Calculated properties

Q: What does r2SCAN shifted to the HSE06 gap + spin-orbit coupling give for bismuth(III) carbonate (I2_13)?
A: The lowest photon energy with direct absorption coefficient α_dir ≥ 10 μm⁻¹ is 4.40 eV, the absorption coefficient at 589 nm from direct transitions is 0.00 per μm and the maximum theoretical PV efficiency for a 0.5-micrometer-thick absorber (direct absorption only) is 0.0 %.

Task: estimate the PET-OMat-S (machine-learned potential) result for Ti2Fe2RhNiAl2 (P-4m2).
Answer: formation energy -0.65 eV per atom

Q: What does PET-MAD-S 1.6 (machine-learned potential) give for BaAg2AuZn (I4mm)?
A: The lowest ω_opt(Γ) (< 0 if imaginary) is 50.58 cm-1.

Q: What does r2SCAN+rVV10 give for F-43m GaP(100) on P41212 SiO2(001)?
A: The shortest nearest-neighbor distance across the interface is 1.82 Å and the interface dipole is -1.89 eV.

Q: What does r2SCAN give for Ti2VC2 (C2/m)?
A: The rms vibrational amplitude of Ti in the a direction at 298 K is 0.053 Å, the r.m.s. amplitude of vibration of titanium parallel to the b axis at 298 K is 0.053 Å, the 298 K rms displacement ⟨u_c²⟩^(1/2) of titanium atoms is 0.054 Å, the rms vibrational amplitude of V in the a direction at 298 K is 0.056 Å, the r.m.s. amplitude of vibration of vanadium parallel to the b axis at 298 K is 0.066 Å and the 298 K rms displacement ⟨u_c²⟩^(1/2) of vanadium atoms is 0.055 Å.

Q: What does r2SCAN+rVV10 give for SrAg2ZrCl8 (P-1)?
A: The formation energy is -1.81 eV per atom.

Task: estimate the r2SCAN+rVV10 with HSE06 band edges result for the V_Tl defect in Tl3Cu3Ta2S8 (C2) (site 2a at 0 0 0, in the growth that favours it most).
Answer: defect formation enthalpy with the Fermi energy at midgap 0.14 eV

Task: estimate the r2SCAN+rVV10 result for Ba3Cu2Zn2As4 (P-3m1).
Answer: bulk modulus K 60 GPa

Task: estimate the PBEsol+U result for B4 zinc oxide.
Answer: lowest ω_opt(Γ) (< 0 if imaginary) 98.42 cm-1

Task: estimate the PBEsol result for SrCu4Sn (F-43m).
Answer: lowest ω_opt(Γ) (< 0 if imaginary) 102.2 cm-1

Task: estimate the r2SCAN+U and HSE06 result for LaCrRuO6 (P-1).
Answer: ν of the strongest IR band 408 cm-1, integrated intensity of the strongest infrared absorption band 2446 km/mol, total infrared intensity 11360 km/mol and highest longitudinal-optic (LO) polar mode frequency 744 cm-1

Task: estimate the HSE06 + spin-orbit coupling result for p-type carriers in tribarium silicate (I4/mcm).
Answer: thermopower at 600 K for a doping level of 1e+18 cm⁻³ 794 μV K⁻¹, thermopower at 600 K for a doping level of 1e+19 cm⁻³ 595 μV K⁻¹, thermopower at 600 K for a doping level of 1e+20 cm⁻³ 397 μV K⁻¹ and thermopower at 600 K for a doping level of 1e+21 cm⁻³ 201 μV K⁻¹

Task: estimate the r2SCAN result for Ba2In6Sn (P-3m1).
Answer: optical absorption per unit volume of a small spherical particle in water between 400 and 700 nm 14 μm²/μm³ and optical absorption per unit volume of a small spherical particle in water between 700 and 1350 nm 3.7 μm²/μm³

Q: What does r2SCAN give for K3BaMg8Ga3F24 (Pm-3m)?
A: The formation energy is -3.41 eV per atom.

Task: estimate the r2SCAN result for Ag2NiVS4 (P-42m).
Answer: minimum nickel–sulfur bond distance d_min 2.21 Å, minimum vanadium–sulfur bond distance d_min 2.22 Å and minimum silver–sulfur bond distance d_min 2.52 Å

Q: What does r2SCAN+U+rVV10 give for RbCuMnBr6 (C2)?
A: The TCW is 35 K.

Task: estimate the r2SCAN+rVV10 result for Mg2SBr2 (P-3m1).
Answer: formation energy -1.70 eV per atom

Task: estimate the r2SCAN result for TaMo2WN2 (P4mm).
Answer: unit cell dimension a 3.060 Å, unit-cell parameter c 7.773 Å, density 13.34 g/cm³, avg. NN distance rNN 2.163 Å and mean W–neighbor distance (5 nearest neighbors) 2.196 Å

Task: estimate the r2SCAN result for Mn2PtGe (P4/mmm).
Answer: Ge 4p orbital occupancy per atom 3.3 and band center ε_4p − EF of occupied Ge states -4.23 eV

Task: estimate the r2SCAN result for Ba2MgGa2P4 (C2/m).
Answer: rms vibrational amplitude of Ga in the a direction at 298 K 0.102 Å, r.m.s. amplitude of vibration of gallium parallel to the b axis at 298 K 0.093 Å, 298 K rms displacement ⟨u_c²⟩^(1/2) of gallium atoms 0.108 Å, rms vibrational amplitude of P in the a direction at 298 K 0.103 Å, r.m.s. amplitude of vibration of phosphorus parallel to the b axis at 298 K 0.095 Å and 298 K rms displacement ⟨u_c²⟩^(1/2) of phosphorus atoms 0.098 Å

Task: estimate the HSE06 result for AuCu2VSe4 (P-42m).
Answer: volume per atom 24.2 A^3/atom

Q: What does HSE06 give for LaAuIn5 (P4/mmm)?
A: The density of states within about 0.2 eV of the Fermi energy is 0.323 states/eV per atom, the shear modulus (VRH average) is 25.90 GPa, the Young's modulus (Voigt–Reuss–Hill average) is 67.85 GPa, the second-order elastic constant C11 is 104.9 GPa, the second-order elastic constant C12 is 27.57 GPa and the second-order elastic constant C13 is 40.81 GPa.

Q: What does r2SCAN give for K3Fe2GaO6 (P2_1)?
A: The highest magnetic moment on any atom is 3.58 μB, the saturation magnetization is 0.00 T and the energy of the lowest non-ferromagnetic order relative to the ferromagnetic state is -396 meV per magnetic atom.

Task: estimate the r2SCAN result for Y3CuAu2Cd2In (Amm2).
Answer: principal component of the electric field gradient at the copper site 1.34 ×10²¹ V/m², Cu-site field-gradient asymmetry parameter 0.45, magnitude of e²qQ/h at the Cu site 7.12 MHz, position of the highest-frequency peak in the copper NQR spectrum 3.68 MHz, principal component of the electric field gradient at the cadmium site -2.81 ×10²¹ V/m² and Cd-site field-gradient asymmetry parameter 0.11

Q: What does HSE06 give for tungsten ditelluride (R3m)?
A: The ε∞ is 13.7, the optical index n is 3.70, the birefringence Δn is 1.351, the sub-gap reflectivity R is 0.330 and the electronic part of the polarisability (αel) is 15.0 Å³ per formula unit.

Q: What does r2SCAN give for Zn2GeSiAs4 (I-4)?
A: The frequency of the most intense Raman mode is 195 cm-1, the percentage share of the strongest Raman line in the spectrum's area is 26, the Raman scattering efficiency of the most intense mode is 3900 ×10⁻⁹ per cm per sr, the total Raman scattering efficiency is 15000 ×10⁻⁹ per cm per sr and the ⟨ε∞⟩ is 12.13.

Q: What does r2SCAN give for Ag2PSe4 (Cmcm)?
A: The optical absorption per unit volume of a small spherical particle in water between 400 and 700 nm is 5.6 μm²/μm³ and the optical absorption per unit volume of a small spherical particle in water between 700 and 1350 nm is 13 μm²/μm³.

Q: What does HSE06 + spin-orbit coupling give for Sr2MgSb2 (Cmc2_1)?
A: The undoped Seebeck coefficient at 600 K is -346 μV K⁻¹ and the undoped Seebeck coefficient at 900 K is -260 μV K⁻¹.

Q: What does r2SCAN+U, scaled to measurement give for MgBe4O5 (I-4)?
A: The Mn²⁺ emission energy (r2SCAN+U) is 2.31 eV.

Q: What does r2SCAN give for Pd12Ag3Ge (P4/mmm)?
A: The volume per atom is 15.3 A^3/atom.

Task: estimate the mTASK result for calcium tantalum oxynitride (Pmc2_1) (on the r2SCAN structure).
Answer: computed direct gap Eg^dir 2.48 eV
Experiment gives CaTaO2N (alloy, Pnma) a band gap of 2.6 eV.

Task: estimate the r2SCAN result for NbPdGa2 (P4/mmm).
Answer: formation energy -0.45 eV per atom